- Ta12Cr (R-3m), (10-11) surface, 4.6 Å film: PBEsol+DMFT Sommerfeld coefficient γ 45.12 mJ/(mol K²)
- YZrTe4 (P2/m): r2SCAN+rVV10 distance to the convex hull 109 meV per atom, E_coh 4.52 eV per atom, total density of states (TDOS) at EF 0.41 per eV per atom, γ_band 5.76 mJ/(mol K²), crystallographic density Dx 5.85 g/cm^3, spin-orbit-corrected formation energy per atom -1.142 eV per atom
- rhodochrosite (MnCO3): r2SCAN+U vibrational entropy S_vib at T = 50 K 4.0 J/(mol K), vibrational entropy S_vib at T = 100 K 20.0 J/(mol K), vibrational entropy S_vib at T = 200 K 55.0 J/(mol K), vibrational entropy S_vib at T = 298 K 83.5 J/(mol K), vibrational entropy S_vib at T = 600 K 147.5 J/(mol K), vibrational entropy S_vib at T = 1000 K 203.5 J/(mol K) [measured: standard entropy 98 J/(mol K) (rhodochrosite, 298.15 K)]
- CaAu7 (Fm-3m): r2SCAN distance to the convex hull 107 meV per atom, E_coh 3.49 eV per atom, total density of states (TDOS) at EF 0.38 per eV per atom, γ_band 7.20 mJ/(mol K²), crystallographic density Dx 16 g/cm^3, spin-orbit-corrected formation energy per atom -0.230 eV per atom
- Ag4CuI5 (I-4), element: Ag: r2SCAN+rVV10, harmonic r2SCAN first phonon gap ω_top/ω_bottom (no gap = 1) 1.09, r2SCAN-calculated energy of zero-point motion 15.3 meV per atom, harmonic vibrational entropy at 298 K from r2SCAN 541 J/(mol K), Ag phonon band center from r2SCAN 68 cm^-1, mean force constant of Ag (r2SCAN) 41 N/m, 1D u_rms(Ag) at 0 K (r2SCAN) 0.063 angstrom
- Li2ZnGeS4 (Pc): r2SCAN vibrational entropy S_vib at T = 50 K 18.4 J/(mol K), vibrational entropy S_vib at T = 100 K 60.0 J/(mol K), vibrational entropy S_vib at T = 200 K 141.6 J/(mol K), vibrational entropy S_vib at T = 298 K 206.4 J/(mol K), vibrational entropy S_vib at T = 600 K 336.0 J/(mol K), vibrational entropy S_vib at T = 1000 K 435.2 J/(mol K)
- VRh5, (010) film, about 11 Å thick, with Ir for the outermost Rh: PBEsol+DMFT Sommerfeld coefficient γ 13.536 mJ/(mol K²)
- Y2Pd4CuSb3 (P-4m2): r2SCAN distance to the convex hull 124 meV per atom, E_coh 4.37 eV per atom, total density of states (TDOS) at EF 0.46 per eV per atom, γ_band 10.7 mJ/(mol K²), crystallographic density Dx 8.36 g/cm^3, spin-orbit-corrected formation energy per atom -0.751 eV per atom
- MgAg9Zn2 (P4/mmm): r2SCAN distance to the convex hull 12 meV per atom, E_coh 2.59 eV per atom, total density of states (TDOS) at EF 0.28 per eV per atom, γ_band 7.9 mJ/(mol K²), crystallographic density Dx 9.26 g/cm^3
- Y4SbS3 (Cmmm): r2SCAN distance to the convex hull 49 meV per atom, E_coh 5.49 eV per atom, total density of states (TDOS) at EF 0.37 per eV per atom, γ_band 7.04 mJ/(mol K²), crystallographic density Dx 5.11 g/cm^3, spin-orbit-corrected formation energy per atom -1.999 eV per atom
- amorphous Sb35As29S36: r2SCAN+rVV10 (remark: a learned potential made the glass) vibrational entropy S_vib at 300 K 4.64 k_B per atom, zero-point energy 29.3 meV per atom
- Pd5Pt2Cu4 (C2/m): r2SCAN distance to the convex hull 30 meV per atom, E_coh 4.40 eV per atom, total density of states (TDOS) at EF 0.93 per eV per atom, γ_band 24.2 mJ/(mol K²), crystallographic density Dx 12.82 g/cm^3, spin-orbit-corrected formation energy per atom -0.086 eV per atom
- V2MoZn (P4/mmm): r2SCAN E_coh 4.17 eV per atom, total density of states (TDOS) at EF 0.33 per eV per atom, γ_band 3.12 mJ/(mol K²), crystallographic density Dx 7.72 g/cm^3
- Ir2Ga3 (P-3m1): r2SCAN distance to the convex hull 86 meV per atom, E_coh 4.97 eV per atom, total density of states (TDOS) at EF 0.55 per eV per atom, γ_band 6.50 mJ/(mol K²), crystallographic density Dx 12.53 g/cm^3, spin-orbit-corrected formation energy per atom -0.399 eV per atom
- Ni3In (P63/mmc): PBEsol+DMFT Sommerfeld coefficient γ 28.436 mJ/(mol K²) [measured: Sommerfeld coefficient 51.6 mJ/(mol K²) (with the phonons' share taken from Ni₃Sn, at a low temperature, from the heat capacity, on a sintered polycrystal)]
- ZrIn (P4/mmm): r2SCAN distance to the convex hull 0.0 meV per atom, E_coh 4.48 eV per atom, total density of states (TDOS) at EF 0.58 per eV per atom, γ_band 2.72 mJ/(mol K²), crystallographic density Dx 7.80 g/cm^3